Formula & Symmetry & System & Theory & Result & measured \\
\hline
D019 Ir3W & P6_3/mmc & - & PET-OMat-S (machine-learned potential) & cell volume per atom 14.7 Å^3/atom & volume 14.35 Å³/atom (diffraction) \\
Al3Zr5C & P6_3/mcm & V_Al^{0}, Al-rich regime & DFT (r2SCAN) & energy of formation 2.38 eV & - \\